PBEsol+DMFT predicts that Ti2Cr2Al7Ga5 (space group I-42m, tetragonal) has a Sommerfeld coefficient of 182.9 mJ/(mol K²).

DFT-r2SCAN predicts that La12Cu5Al (space group Immm, orthorhombic) has an E_above_hull of 41 meV atom⁻¹, an E_coh of 4.01 eV/atom, a density of states at the Fermi level of 1.16 per eV per atom, a bare Sommerfeld coefficient of 49.3 mJ/(mol K²) and a calculated density of 6.24 g cm⁻³.

DFT-r2SCAN gives Sc4N (space group C2/c, monoclinic) an E_above_hull of 99 meV atom⁻¹, an E_coh of 4.96 eV/atom, a density of states at the Fermi level of 0.84 per eV per atom, a bare Sommerfeld coefficient of 9.90 mJ/(mol K²) and a calculated density of 3.25 g cm⁻³.

PBEsol+DMFT gives NbRu3Si4 (space group R3, rhombohedral) a Sommerfeld coefficient of 11.816 mJ/(mol K²).

DFT-r2SCAN gives MgTa2N3 (space group P63/mcm) an E_above_hull of 0.0 meV atom⁻¹, an E_coh of 6.74 eV/atom, a density of states at the Fermi level of 0.004 per eV per atom, a bare Sommerfeld coefficient of 0.06 mJ/(mol K²), a calculated density of 11.6 g cm⁻³ and an energy of formation including the spin-orbit interaction of -1.398 eV/atom.

DFT-r2SCAN predicts that Sc2FeCo5B2 (space group P4/mbm, tetragonal) has an E_above_hull of 2 meV atom⁻¹, an E_coh of 5.28 eV/atom, a density of states at the Fermi level of 0.20 per eV per atom, a bare Sommerfeld coefficient of 4.7 mJ/(mol K²) and a calculated density of 6.94 g cm⁻³.

DFT-r2SCAN gives V4GaAl3 (space group C2/m) an E_coh of 4.34 eV/atom, a density of states at the Fermi level of 0.36 per eV per atom, a bare Sommerfeld coefficient of 6.80 mJ/(mol K²) and a calculated density of 5.10 g cm⁻³.

DFT-r2SCAN gives NbCoIrGa (space group I-4m2, tetragonal) an E_above_hull of 80 meV atom⁻¹, an E_coh of 5.69 eV/atom, a density of states at the Fermi level of 0.24 per eV per atom, a bare Sommerfeld coefficient of 2.32 mJ/(mol K²), a calculated density of 12.29 g cm⁻³ and an energy of formation including the spin-orbit interaction of -0.407 eV/atom.

r2SCAN+rVV10 gives PtBi2 (space group P31m, trigonal) an E_above_hull of 51 meV atom⁻¹, an E_coh of 3.96 eV/atom, a density of states at the Fermi level of 0.30 per eV per atom, a bare Sommerfeld coefficient of 2.13 mJ/(mol K²), a calculated density of 13.05 g cm⁻³ and an energy of formation including the spin-orbit interaction of -0.161 eV/atom. Experiment gives PtBi2 (Pa-3) a Sommerfeld coefficient of 2.001 mJ/(mol K²) (by relaxation calorimetry, on a single crystal). Experiment gives PtBi2 (pyrite, Pa-3) a density of 13.526 g/cm³ (298 K).

DFT-r2SCAN gives Hf2FeNiBi2 (space group I-42d) a vibrational entropy at 50 K of 24.0 J/(mol K), a vibrational entropy at 100 K of 76.8 J/(mol K), a vibrational entropy at 200 K of 160.2 J/(mol K), a vibrational entropy at 298 K of 216.0 J/(mol K), a vibrational entropy at 600 K of 318.0 J/(mol K) and a vibrational entropy at 1000 K of 393.6 J/(mol K).

PBEsol+DMFT predicts that MoHfFeAl (space group P4mm, tetragonal) has a Sommerfeld coefficient of 29.404 mJ/(mol K²).

DFT-r2SCAN gives A15 Mo3Si a vibrational entropy at 50 K of 3.6 J/(mol K), a vibrational entropy at 100 K of 22.4 J/(mol K), a vibrational entropy at 200 K of 66.4 J/(mol K), a vibrational entropy at 298 K of 100.4 J/(mol K), a vibrational entropy at 600 K of 166.0 J/(mol K) and a vibrational entropy at 1000 K of 216.0 J/(mol K). In the lab, it shows a standard entropy of 106.3 J/(mol K) (single crystal, 298 K).

DFT-r2SCAN gives La6CO2N3 (space group C2/m, monoclinic) an E_above_hull of 30 meV atom⁻¹, an E_coh of 6.14 eV/atom, a density of states at the Fermi level of 0.18 per eV per atom, a bare Sommerfeld coefficient of 5.0 mJ/(mol K²) and a calculated density of 6.87 g cm⁻³.

PBEsol+DMFT predicts that NbS2 (space group R3m, rhombohedral) has a Sommerfeld coefficient of 5.094 mJ/(mol K²). In the lab, NbS2 (2H, P63/mmc) shows a Sommerfeld coefficient of 18 mJ/(mol K²) (approximate value).

DFT-r2SCAN gives Mg2InGa9 (space group P4/mmm, tetragonal) an E_above_hull of 104 meV atom⁻¹, an E_coh of 2.59 eV/atom, a density of states at the Fermi level of 0.34 per eV per atom, a bare Sommerfeld coefficient of 9.6 mJ/(mol K²) and a calculated density of 5.88 g cm⁻³.

DFT-r2SCAN gives Ag3Ga (space group Imm2, orthorhombic) an E_above_hull of 23 meV atom⁻¹, an E_coh of 2.85 eV/atom, a density of states at the Fermi level of 0.26 per eV per atom, a bare Sommerfeld coefficient of 2.44 mJ/(mol K²) and a calculated density of 9.65 g cm⁻³.